Calculated properties

compound, space group, system, method, remark, result
Pnma LaGaO3(110) covered by P63mc BeO(0001)A, -, -, r²SCAN+rVV10 with HSE06 band edges, -, barrier height for holes going from BeO to LaGaO3 -3.48 eV; barrier height for electrons going from LaGaO3 to BeO 0.615 eV
indium gallium aluminum phosphide (In2GaAlP4), "R3m, #160", biaxially strained by -1.6% in the (0001) plane, DFT-r2SCAN, -, relative change in the (0001) interplanar spacing 0.859 %
lanthanum cobalt aluminum carbide (La2Co2AlC), "Immm, #71", -, DFT-r2SCAN, -, 3p-projected electron count per Al site in the occupied bands 2.3; centroid of the occupied Al 3p PDOS (EF = 0) -2.14 eV; 2p-projected electron count per C site in the occupied bands 3.2; centroid of the occupied C 2p PDOS (EF = 0) -3.62 eV
SbSO, "I4/mmm, #139", under 2 GPa, DFT-HSE06, -, volume 16.8 Å³ per atom
intermetallic MgLaRh4, "F-43m, #216", -, DFT-PBEsol, without LO-TO splitting, top zone-centre optical mode 274 cm⁻¹
RbTl2ClF2, "P21/m, #11", -, r²SCAN+rVV10, -, b-axis electron effective mass 0.56 m_e; effective mass mn* for electrons 14° away from [10−1] 0.86 m_e; effective mass mn* for electrons 12° away from [101] 1.7 m_e
CoMgIn3, Pm-3m, -, DFT-r2SCAN, -, electronic density of states near the Fermi level (within about 0.2 eV) 0.491 states/eV per atom
RbFe3O5, Fm-3, -, r²SCAN+U, -, "μ₀M (noncollinearity allowed) 0.00 T; ΔE = E(FM) − E(lowest order, noncollinear included) 294 meV per magnetic atom"
zirconium selenide (Zr3Se4), "Cmmm, #65", (111) surface, DFT-r2SCAN, perhaps lowered by a distortion, surface formation energy 0.57 J m-2
Ca4LuO(BO3)3, "Cm, #8", for T = 300 K, DFT-r2SCAN, -, median group velocity of heat-carrying phonons 2.7 km s⁻¹
Ca2GaGeAs, "P21/m, #11", "(010) surface, 4.1 Å thick layer", DFT (LDA), -, VBM depth below vacuum 3.11 eV
strontium scandium oxide (Sr3Sc2O6), "I4/mmm, #139", CB electrons, HSE06+SOC, -, thermoelectric power at 600 K and a carrier density of 1e+18 cm⁻³ -620 uV/K; thermoelectric power at 600 K and a carrier density of 1e+19 cm⁻³ -422 uV/K; thermoelectric power at 600 K and a carrier density of 1e+20 cm⁻³ -224 uV/K; thermoelectric power at 600 K and a carrier density of 1e+21 cm⁻³ -51 uV/K
Ba2SrH4(CN2), P4/mbm, -, an estimate of Ce³⁺'s light (PBEsol ΔSCF and a learned potential's force constants), -, predicted Stokes shift ΔS of the Ce³⁺ activator 0.67 eV; estimated spectral width of each of the two luminescence bands of trivalent cerium at room temperature 430 meV
GdOCl, "P4/nmm, #129", for T = 300 K, DFT-r2SCAN, -, wavenumber below which vibrational modes carry 50% of the heat current 82 cm⁻¹; wavenumber below which vibrational modes carry 90% of the heat current 405 cm⁻¹
intermetallic LaPd8In2, "P-1, #2", "(010) surface, 12.3 Å thick layer", AM05, -, workfunction 4.36 eV
thallium palladium oxide (TlPd3O4), "Fm-3m, #225", for T = 600 K, DFT-r2SCAN, -, κL 5.2 W/(m·K); phonon thermal conductivity of the isotopically pure crystal 5.5 W/(m·K); κL at 100 nm grain size 4.3 W/(m·K); phonon thermal diffusivity Dph 1.9 mm²/s; CV per unit volume 2.77 MJ/(m³ K); heat-capacity-weighted anharmonic linewidth (% of frequency) 2.6
BaCaSbBr, "R-3m, #166", -, DFT-PBEsol, -, lowest Γ-point phonon frequency excluding acoustic modes (imaginary reported as negative) 42.63 cm⁻¹; ε∞ (isotropic average) 5.881; isotropic average of the lattice thermal conductivity tensor at room temperature 1.399 W/(m·K); κph(300 K) perpendicular to the c axis 1.362 W/(m·K); κL along the c axis at room temperature 1.474 W/(m·K); mean κ_lat of the monoisotopic crystal at room temperature 1.403 W/(m·K)
Ti3AlC2, P63/mmc, dilute H solute, DFT-r2SCAN, -, enthalpy of solution of H substituting for C 0.01 eV; E_sol(H_C) at the solubility limit 0.91 eV; relaxation volume of H on the C site -1.2 Å3
Ag8Te3Se, P1, -, r²SCAN+SOC, "The undoped crystal's own electrons and holes change the coefficient by 10 μV/K or more up to 10¹⁹ per cm³ at 600 K and up to 10²⁰ at 900 K, and the second set's often at heavier doping and lower temperature too. Those values, of which some even have their sign reversed, hang on the gap, and on giving electrons and holes the same relaxation time. r2SCAN usually makes a gap too narrow. HSE06 gives these bands a gap of 0.56 eV", "relaxation-time-normalized conductivity at room temperature (undoped, third-highest principal value) 0.0044 ×10¹⁸ per Ω m s; relaxation-time-normalized conductivity at 600 K (undoped, third-highest principal value) 0.21 ×10¹⁸ per Ω m s; relaxation-time-normalized conductivity at 900 K (undoped, third-highest principal value) 0.88 ×10¹⁸ per Ω m s"
Sr2La2MgTi3O12, "P1, #1", -, DFT-r2SCAN, -, second-order elastic constant C24 0.2 GPa; second-order elastic constant C25 2.1 GPa; second-order elastic constant C26 -4.7 GPa; second-order elastic constant C34 0.6 GPa; second-order elastic constant C35 0.1 GPa; second-order elastic constant C36 -11.0 GPa
cesium bismuth copper fluoride (CsBiCuF6), "P1, #1", -, DFT-HSE06, -, calculated minimum direct band gap 5.01 eV; calculated band gap including spin-orbit coupling 4.89 eV
Cs2AgAl3F12, R-3m, -, DFT-r2SCAN, -, DOS effective mass md* of the conduction band 0.65 m_e; conduction band effective density of states Nc at room temperature 1.3e+19 cm⁻³; CB1–CB2 separation 2.80 eV; mdh* 43 m_e; NV (300 K) 7.1e+21 cm⁻³; splitting of the top two valence bands 0.00 eV
hafnium lead carbide (Hf3PbC2), "P63/mmc, #194", -, PET-MAD-S 1.6 (machine-learned potential), -, volume 16.0 Å³ per atom
SrRuTeO6, "P312, #149", -, DFT-r2SCAN, -, E above hull 0.0 meV per atom; atomization energy per atom 4.76 eV/atom; crystal density 5.37 g/cc; formation energy per atom including spin-orbit coupling -1.703 eV/atom
YSc5Ga6, Immm, -, DFT-r2SCAN, -, width of the hyperbolic frequency range 0.00 eV; average interband dielectric loss factor ε″ over the 800–2500 nm band 29
Pm-3m YbPd(110)/Fm-3m PbS(110) interface, -, -, r²SCAN+rVV10, -, d_min (film–substrate) 2.54 Å; interface dipole (ID) -0.60 eV
luzonite-type In3GaAs4, "P-43m, #215", "point defect As_Ga, at the defect's most favorable μ limit", r²SCAN+rVV10 with HSE06 band edges, -, formation energy at the VBM for charge state +2 0.65 eV; formation energy at the VBM for charge state +1 0.85 eV; formation energy at the VBM for charge state 0 1.41 eV; formation energy at the VBM for charge state -1 2.93 eV
a-Ti-La-Ba-Zr-O (cation ratio Ti:La:Ba:Zr = 51:30:12:7), -, -, DFT-r2SCAN, a learned potential made the glass, total dielectric constant (electronic + ionic) 22.171
intermetallic MoAl5, "P321, #150", -, DFT-r2SCAN, -, "intraband plasma frequency 3.06 eV; Fermi-surface rms average of vF 5.09 ×10⁵ m/s; ρ0λ product 29.2 ×10⁻¹⁶ Ω m²; ħω_p,min 2.31 eV; Drude plasma energy (maximum over directions) 3.38 eV; resistivity × MFP along the best axis 23.6 ×10⁻¹⁶ Ω m²"
cobalt thorium fluoride (CoThF6), "R-3, #148", -, r²SCAN+U, -, closest Co–F contact distance 2.03 Å; closest Th–F contact distance 2.24 Å
Ti3NbCN3, "P4mm, #99", -, DFT-PBEsol, -, calculated bandgap 0.00 eV
Cs2SeBr4, I4/mmm, -, r²SCAN+rVV10, -, DOS effective mass md* of the conduction band 3.6 m_e; conduction band effective density of states Nc at room temperature 1.7e+20 cm⁻³; CB1–CB2 separation 0.68 eV; valence-band hole effective mass 13 m_e; mdh* 14 m_e; NV (300 K) 1.3e+21 cm⁻³